[r2SCAN] intermetallic CoIr₃ in Imm2: energy above hull = 2 meV/atom, cohesive energy = 6.52 eV/atom, states at Fermi level = 0.71 per eV per atom, unenhanced Sommerfeld coefficient = 6.72 mJ/(mol K²), density = 19.39 g/cm³, formation energy with spin-orbit coupling = 0.001 eV/atom
[r2SCAN] NbNi3Zn2 in P4/mmm: energy above hull = 31 meV/atom, cohesive energy = 4.12 eV/atom, states at Fermi level = 0.48 per eV per atom, unenhanced Sommerfeld coefficient = 6.84 mJ/(mol K²), density = 8.94 g/cm³
[r2SCAN] intermetallic Ag₃GaAl₆ in P3̄m1: energy above hull = 44 meV/atom, cohesive energy = 3.28 eV/atom, states at Fermi level = 0.31 per eV per atom, unenhanced Sommerfeld coefficient = 7.3 mJ/(mol K²), density = 5.60 g/cm³
[r2SCAN] kyawthuite (bismuth antimonate) (BiSbO4) in C2/c: isochoric heat capacity (50 K) = 22.8 J/(mol K), isochoric heat capacity (100 K) = 50.4 J/(mol K), isochoric heat capacity (200 K) = 93.0 J/(mol K), isochoric heat capacity (298 K) = 116.4 J/(mol K), isochoric heat capacity (600 K) = 139.2 J/(mol K), isochoric heat capacity (1000 K) = 145.8 J/(mol K)
[r²SCAN, harmonic] MgCu₂Ge (magnesium copper germanide) in Cmcm: ratio of the lowest phonon gap's upper edge to its lower (1 if there is no gap) by r2SCAN = 1, zero-point energy by r2SCAN = 30.3 meV per atom, vibrational entropy at 298 K by r2SCAN = 136.4 J/(mol K)
[PBEsol+DMFT] intermetallic Ni₃AgAu₂In₆ in R3̄, +1.5% biaxial strain in the (0001) plane: electronic heat capacity coefficient γ = 14.95 mJ/(mol K²)
[r2SCAN] intermetallic YSc₂Ru₃ in P4/mmm: energy above hull = 34 meV/atom, cohesive energy = 5.62 eV/atom, states at Fermi level = 0.77 per eV per atom, unenhanced Sommerfeld coefficient = 10.86 mJ/(mol K²), density = 7.71 g/cm³
[PBEsol+DMFT] Nb₃WO₈ (niobium tungsten oxide) in Pm3̄m, +0.8% uniaxial strain along [111]: electronic heat capacity coefficient γ = 112.43 mJ/(mol K²)
[PBEsol+DMFT] FePdAs (iron palladium arsenide) in P4/nmm, on the lattice of FePdP: electronic heat capacity coefficient γ = 32.52 mJ/(mol K²)
[r²SCAN+rVV10] Si₀.₆B₀.₂₂Al₀.₁₈OxNy glass (N/(N+O) = 0.41) (remark: a learned potential made the glass): vibrational entropy at 300 K = 1.41 k_B per atom, zero-point energy = 111 meV/atom
[r2SCAN] intermetallic Zr₃Ga₅ in Cmcm: energy above hull = 0.0 meV/atom, cohesive energy = 4.58 eV/atom, states at Fermi level = 0.34 per eV per atom, unenhanced Sommerfeld coefficient = 6.48 mJ/(mol K²), density = 7.28 g/cm³
[r2SCAN] hollandite KV₄O₈: energy above hull = 12 meV/atom, cohesive energy = 5.87 eV/atom, states at Fermi level = 0.36 per eV per atom, unenhanced Sommerfeld coefficient = 11.0 mJ/(mol K²), density = 4.28 g/cm³
[PBEsol+DMFT] YTiPO in P4/nmm: electronic heat capacity coefficient γ = 5.184 mJ/(mol K²)
[PBEsol+DMFT] NiZn₂O₄ (nickel zinc oxide) in Imma, -2.25% biaxial strain in the (010) plane: electronic heat capacity coefficient γ = 14.294 mJ/(mol K²)
[r2SCAN] La₂NiRh₃Si₄ (lanthanum nickel rhodium silicide) in P4̄m2: energy above hull = 90 meV/atom, cohesive energy = 5.71 eV/atom, states at Fermi level = 0.67 per eV per atom, unenhanced Sommerfeld coefficient = 15.7 mJ/(mol K²), density = 7.26 g/cm³
[PBEsol+DMFT] Hf2Co2In, (100) film, about 7 Å thick (on the ordered crystal's own axes), with Ir for the outermost Co: electronic heat capacity coefficient γ = 10.905 mJ/(mol K²)
[r2SCAN] TaMoB₄ (tantalum molybdenum boride) in Immm: energy above hull = 120 meV/atom, cohesive energy = 6.88 eV/atom, states at Fermi level = 0.33 per eV per atom, unenhanced Sommerfeld coefficient = 4.68 mJ/(mol K²), density = 9.93 g/cm³, formation energy with spin-orbit coupling = -0.483 eV/atom
[r2SCAN] Ti4NbC4 in I4/m: vibrational entropy (50 K) = 3.6 J/(mol K), vibrational entropy (100 K) = 21.6 J/(mol K), vibrational entropy (200 K) = 77.4 J/(mol K), vibrational entropy (298 K) = 133.2 J/(mol K), vibrational entropy (600 K) = 263.7 J/(mol K), vibrational entropy (1000 K) = 371.7 J/(mol K)
[r2SCAN] UMoB₄ (uranium molybdenum boride) in Pbam: energy above hull = 5 meV/atom, states at Fermi level = 0.45 per eV per atom, unenhanced Sommerfeld coefficient = 6.30 mJ/(mol K²), density = 9.89 g/cm³, formation energy with spin-orbit coupling = -0.598 eV/atom
[harmonic phonons in HSE06 (as a correction to r²SCAN's)] distrontium germanide (Sr2Ge) in Fm3̄m, element: Ge: ratio of the lowest phonon gap's upper edge to its lower (1 if there is no gap) by HSE06 = 1, zero-point energy by HSE06 = 18.9 meV per atom, vibrational entropy at 298 K by HSE06 = 133.5 J/(mol K), harmonic heat capacity at 298 K by HSE06 = 73.2 J/(mol K), mean frequency of Ge's vibrations by HSE06 = 114 cm⁻¹, mean force constant of Ge by HSE06 = 58 N/m
[r2SCAN] CrPdPt6 in P4/mmm: energy above hull = 0.0 meV/atom, cohesive energy = 5.41 eV/atom, states at Fermi level = 1.25 per eV per atom, unenhanced Sommerfeld coefficient = 23.60 mJ/(mol K²), density = 18.42 g/cm³, formation energy with spin-orbit coupling = -0.193 eV/atom
[r2SCAN] intermetallic Ba₆Au₃Ga in P2₁/m: energy above hull = 52 meV/atom, cohesive energy = 3.08 eV/atom, states at Fermi level = 0.73 per eV per atom, unenhanced Sommerfeld coefficient = 17.3 mJ/(mol K²), density = 5.86 g/cm³, formation energy with spin-orbit coupling = -0.541 eV/atom
[PBEsol+DMFT] (100)-oriented iron monoboride surface (FeB) in Cmcm, 4.2 Å film: electronic heat capacity coefficient γ = 18.340 mJ/(mol K²)
[r2SCAN] Y2Ta3Ge4 in P21/c: energy above hull = 0.0 meV/atom, cohesive energy = 6.00 eV/atom, states at Fermi level = 0.43 per eV per atom, unenhanced Sommerfeld coefficient = 9.00 mJ/(mol K²), density = 10.03 g/cm³, formation energy with spin-orbit coupling = -0.710 eV/atom
[r2SCAN] intermetallic SrAuIn₄ in Cmcm: energy above hull = 12 meV/atom, cohesive energy = 2.94 eV/atom, states at Fermi level = 0.27 per eV per atom, unenhanced Sommerfeld coefficient = 3.84 mJ/(mol K²), density = 8.03 g/cm³, formation energy with spin-orbit coupling = -0.479 eV/atom
[r2SCAN] intermetallic Sc₄Pt₂CuAu in R3̄m: energy above hull = 17 meV/atom, cohesive energy = 5.30 eV/atom, states at Fermi level = 0.62 per eV per atom, unenhanced Sommerfeld coefficient = 11.60 mJ/(mol K²), density = 9.61 g/cm³, formation energy with spin-orbit coupling = -0.958 eV/atom
[r2SCAN] Ca2ZrSnO6 in R3: vibrational entropy (50 K) = 8 J/(mol K), vibrational entropy (100 K) = 42 J/(mol K), vibrational entropy (200 K) = 125 J/(mol K), vibrational entropy (298 K) = 197 J/(mol K), vibrational entropy (600 K) = 350 J/(mol K), vibrational entropy (1000 K) = 472 J/(mol K)
[r2SCAN] Pd8Ge2S in C2/m: energy above hull = 47 meV/atom, cohesive energy = 4.32 eV/atom, states at Fermi level = 0.35 per eV per atom, unenhanced Sommerfeld coefficient = 9.0 mJ/(mol K²), density = 10.33 g/cm³
[r²SCAN+rVV10] RbInTe (rubidium indium telluride) in Cmcm: energy above hull = 9 meV/atom, cohesive energy = 2.82 eV/atom, states at Fermi level = 0.03 per eV per atom, unenhanced Sommerfeld coefficient = 0.18 mJ/(mol K²), density = 4.71 g/cm³, formation energy with spin-orbit coupling = -0.820 eV/atom
[r2SCAN] intermetallic LaAuAl₃ in I4mm: electron phonon coupling lambda = 0.22, three lowest branches share of lambda = 31 %, superconducting temperature = 0.00 K, superconducting temperature anisotropic = 0.00 K, Sommerfeld coefficient with phonon enhancement = 3.4 mJ/(K² mol of formula units), states of both spins at Fermi level = 0.24 per eV per atom [expt.: Sommerfeld coefficient 3.24 mJ/(mol K²) (from the heat capacity, on a polycrystal)]
[r2SCAN] intermetallic La₂Pd₄AlSn in P3̄m1: energy above hull = 61 meV/atom, cohesive energy = 4.76 eV/atom, states at Fermi level = 0.59 per eV per atom, unenhanced Sommerfeld coefficient = 11.12 mJ/(mol K²), density = 8.19 g/cm³, formation energy with spin-orbit coupling = -0.871 eV/atom
[r²SCAN+rVV10] Ba₂AlGeP in P2₁/m: vibrational entropy (50 K) = 32.0 J/(mol K), vibrational entropy (100 K) = 80.0 J/(mol K), vibrational entropy (200 K) = 148.5 J/(mol K), vibrational entropy (298 K) = 194.0 J/(mol K), vibrational entropy (600 K) = 278.0 J/(mol K), vibrational entropy (1000 K) = 341.0 J/(mol K)